Calculated properties

Compound	Symmetry	lab value	Functional	Calculated smallest valence-to-conduction band separation at the same k-point [eV]
trigonal Cs2Al2Sb2O7	P-3m1, #164	-	DFT-HSE06	4.80
Na3ScBr6	Fm-3m	-	r²SCAN+rVV10	3.51
α-cristobalite germanium oxide	-	GeO2 (rutile, P42/mnm): band gap 4.6 eV (single crystal, spectroscopic ellipsometry)	DFT-HSE06	5.45
rhombohedral perovskite caesium germanium bromide	-	-	DFT-r2SCAN	1.57